First-principles data

compound  space group  system  method  remark  result  experiment
monoclinic AlHS2  Cc  -  LDA  -  depth of absorption at 30.4 nm by TDDFT 375.3 nm; depth of absorption at 58.4 nm by TDDFT 22.8 nm; reflectance at 30.4 nm by TDDFT 0.18 %; reflectance at 58.4 nm by TDDFT 6.8 %; depth of absorption at 30.4 nm over that at 58.4 nm 16.4  -
BaAu2Bi2  P4/nmm  -  r²SCAN+rVV10  -  density 11.03 g/cm³; energy above competing phases 12 meV/atom; cohesive energy 3.55 eV/atom; states at Fermi level 0.40 per eV per atom  -
Heusler ScCu2Ga  Fm-3m  -  r²SCAN  -  density 6.97 g/cm³; energy above competing phases 21 meV/atom; cohesive energy 4.06 eV/atom; states at Fermi level 0.32 per eV per atom  -
orthorhombic LiCaN  Pnma  -  HSE06+D3  -  computed least direct gap 2.65 eV; density 2.53 g/cm³  -
MoPO4  Cmcm  -  r²SCAN  -  formation energy -2.14 eV per atom  -
HfWC  P3m1  -  GGA-PBEsol  -  volume 13.8 Å³ per atom  -
Ba2CdBi  Fm-3m  -  anisotropic Eliashberg theory in PBEsol  -  superconducting temperature by anisotropic Eliashberg theory 3.0 K  -
rhombohedral NaYSe2  R-3m  -  HSE06@PBE  -  computed band gap 2.78 eV  -
orthorhombic potassium tritelluride  Pnma  -  r²SCAN+rVV10  -  density 4.16 g/cm³; cohesive energy 2.73 eV/atom  -
tetragonal ordered Hg0.5Cd0.5  P4/mmm  -  r²SCAN+rVV10  -  formation energy 0.00 eV per atom  CdHg (β): formation enthalpy = -8.7 kJ/mol, or -0.0451 eV/atom (298 K, relative to liquid Hg)
BaIn2Te4  -  sheet  r²SCAN  -  computed smallest direct gap 1.110 eV  -
LiCo5  P-62m  -  r²SCAN  -  formation energy 0.14 eV per atom  -
cubic Y3PbC  Pm-3m  -  GGA-PBEsol  -  volume 22.9 Å³ per atom  -
GaIn3As4  R3m  (11-20) surface, 4.3 Å film  MACE-MPA-0 (machine-learned potential)  -  surface energy 0.41 J/m²  -
hexagonal sodium peroxide  P-62m  -  G0W0 with the Bethe-Salpeter equation (from r²SCAN)  estimated for the indirect exciton, with the direct one at 3.87 eV  computed optical gap by G0W0 and the Bethe-Salpeter equation 3.41 eV  -
orthorhombic lead selenide  Cmcm  nanosheet, 2-layer slab  rev-vdW-DF2  -  cleavage energy 0.45 J/m²  -
cotunnite-type strontium chloride  -  gap: HSE06, wavelength: 589, thickness: 500  r²SCAN+rVV10 with independent particles and HSE06's gap, where absorption reaches 1 per μm  -  photon energy at which absorption reaches 1 per μm 7.12 eV  -
trigonal thallium(I) nitrate  P31  -  r²SCAN  -  density 5.86 g/cm³; cohesive energy 3.67 eV/atom  TlNO3 (Pnma): density = 5.55 g/cm³ (288 to 298 K)
trigonal Rb2Al2Sb2O7  P-3m1  -  r²SCAN, averaged at 300 K  -  mean hole mass 5.06 mₑ  -
Na(NH3)NH2  Pmn21  -  r²SCAN  -  computed least direct gap 2.81 eV  -
tetragonal Lu3O4Cl  P4/mmm  -  HSE  -  computed least direct gap 2.92 eV  -
monoclinic Bi4MnS7  C2/m  -  r²SCAN  -  density 6.21 g/cm³; energy above competing phases 4 meV/atom; cohesive energy 3.29 eV/atom  -
tetragonal Zr2NbCN2  I4mm  -  GGA-PBEsol  -  elastic constant C33 596.7 GPa; elastic constant C44 134.9 GPa; Poisson's ratio (Hill average) 0.241; longitudinal speed of sound in a polycrystal 8.186 km/s; transverse speed of sound in a polycrystal 4.780 km/s; elastic Debye temperature 696.4 K  -
ZrGeC2  P3m1  -  GGA-PBEsol  -  lowest optical phonon at the zone centre (negative if imaginary) 118.7 cm⁻¹; mean lattice thermal conductivity at 300 K 44.53 W/(m K); lattice thermal conductivity across the c axis at 300 K 52.77 W/(m K); lattice thermal conductivity along the c axis at 300 K 28.07 W/(m K); mean lattice thermal conductivity at 300 K with a single isotope of each element 51.87 W/(m K)  -
PbTiO3  P4mm  -  GGA-PBEsol  -  volume 12.5 Å³ per atom  volume = 12.62 Å³/atom (298 K, diffraction)
tetragonal ordered AlP0.5Sb0.5  P-4m2  -  PBE+D3(BJ)  -  volume 24.3 Å³ per atom  -
Pd  Fm-3m  +0.75% biaxial strain in the (001) plane  GGA-PBEsol  -  density of states within about 0.2 eV of the Fermi level 2.139 states/eV per atom; mean Fermi velocity 2.959 10⁵ m/s; Drude plasma energy (mean over directions) 7.471 eV; Drude plasma energy (in the basal plane) 7.457 eV; Drude plasma energy (along c) 7.499 eV; resistivity times mean free path, ρλ (mean over directions) 4.009 10⁻¹⁶ Ω m²  unstrained Pd (Fm-3m): plasma energy = 5.46 eV (Drude fit by eye to infrared optical constants), plasma energy = 6.5 eV (crystalline, Drude fit), plasma energy = 5.67 eV (from infrared Drude fit, optical)
KVSi2O6  C2/c  -  r²SCAN+U  -  largest atomic moment 1.57 μB; magnetisation 0.20 T; lead of parallel spins over the best other order 1 meV per magnetic atom  -
Al9Ga10In17N36 (25 nm thick) with Na-O defects  -  -  HSE06 multiphonon and radiative capture in SRH statistics  -  log10 of the SRH lifetime -7.98 s  -
Na3OCl  Pm-3m  +1.5% biaxial strain in the (001) plane  GGA-PBEsol  without LO-TO splitting  highest zone-center phonon frequency 425 cm⁻¹  -
tetragonal SrLiMnAs2  I-4m2  -  PET-OMat-S (machine-learned potential)  -  bulk modulus 43 GPa  -
AgRhO2  R-3m  -  SCAN  -  computed smallest direct gap 0.473 eV  -